AlPtO2 [R-3m]; LDA; volume 10.1 Å³/atom
Ir5CrMo2 [Amm2]; r²SCAN; elastic constant (C11) 611 GPa; elastic constant (C12) 173 GPa; elastic constant (C13) 183 GPa; elastic constant (C22) 613 GPa; elastic constant (C23) 174 GPa; elastic constant (C33) 573 GPa
CuBaK [P-3m1], spin-orbit: if heavy; isotropic Eliashberg theory in r2SCAN; superconducting temperature by isotropic Eliashberg theory in r2SCAN, with any correction for spin-orbit coupling 0.0 K
Y2GeO5 (yttrium oxyorthogermanate) [P21/c]; r²SCAN; gap slope with pressure 33.0 meV/GPa; calculated gap slope with log volume -3.76 eV; calculated least direct gap slope with log volume -2.47 eV; hydrostatic bulk modulus 114 GPa
ordered KCaAs0.5P0.5 [P-4m2]; GGA-PBEsol; static dielectric constant 10.6
ordered LaIr2Sn1.5Ge0.5 [P-4m2]; r²SCAN; colour CIELAB (L*) 74; colour CIELAB (a*) 4; colour CIELAB (b*) 2; colour CIELAB (C*) 4
Sb3TeS6 [P21/m]; r2SCAN+rVV10; plasma frequency 2.00 eV; rms Fermi velocity 9.98 ×10⁵ m/s; resistivity times mean free path 124 ×10⁻¹⁶ Ω m²; lowest plasma frequency 0.08 eV; highest plasma frequency 3.45 eV; resistivity times mean free path along best axis 41.9 ×10⁻¹⁶ Ω m²
RuRhMoW [Pmmm]; LDA; volume 14.1 Å³/atom
Be2SeS [P-4m2]; r²SCAN (remark: signs depend on the cell's orientation); second-harmonic coefficient (d31) 3.15 pm/V
BiSbSSe2 [Cm]; rVV10; bulk modulus 36 GPa
Ga7Pd2Y3 [Cmmm]; r²SCAN; calculated band gap 0.00 eV
BaSe3 (barium triselenide) [P-421m]; PBE0; calculated smallest direct gap 2.719 eV; vs lab value: smallest direct gap = 1.7 eV (powder, optical absorption edge)
InSc2N [R-3m]; SevenNet-0 (machine-learned potential); shear modulus (Hill average) 44.45 GPa; Young's modulus (Hill average) 120.2 GPa; elastic constant C11 216.4 GPa; elastic constant C12 118.5 GPa; elastic constant C13 94.04 GPa; elastic constant C33 181.3 GPa
SrPbO3 (strontium plumbate) [Imma]; HSEsol; volume 14.3 Å³/atom; vs lab value: SrPbO3 (Pnma): volume = 14.54 Å³/atom (diffraction)
La2GeI2 [P-3m1]; r2SCAN+rVV10; energy above hull 0.0 meV/atom; cohesive energy 4.57 eV/atom; density 5.33 g/cm³; formation energy with spin-orbit coupling -1.481 eV/atom
Mg8LaCa3 [R3m]; r²SCAN; field gradient Vzz (La) -1.90 ×10²¹ V/m²; field gradient's asymmetry (La) 0.00; quadrupole coupling size (La) 9.45 MHz; highest NQR line (La) 2.03 MHz
Ta2S [Pbcm]; r²SCAN; states at the Fermi level 0.33 per eV per atom
Ga6La4O15 [Ima2]; r²SCAN; rms displacement along one axis at 0 K (La) 0.034 Å; rms displacement along one axis at 0 K (Ga) 0.039 Å; rms displacement along one axis at 0 K (O) 0.059 Å
SrCa2Al [P4/mmm]; GGA-PBEsol; formation energy -0.07 eV/atom
P21/m HfTe3(001) on P21/c MoO2(010); r2SCAN+rVV10; work of separation 0.33 J/m²; shortest distance across 3.15 Å; contact potential -1.43 eV
DySrRbCl6 [P-31c]; r2SCAN+rVV10; electron mass (in the ab plane) 3.5 m_e; electron mass (along c) 14 m_e
Ni3RhGa4 [P4/mmm]; GGA-PBEsol; density 9.44 g/cm³; energy above competing phases 39 meV/atom; states at Fermi level 0.38 per eV per atom
PbAg4SiS6 [Cm]; mBJ; hole mass (harmonic mean over directions) 1.373 m_e
CuTlPS3 [P21/c]; r²SCAN; formation energy -0.44 eV/atom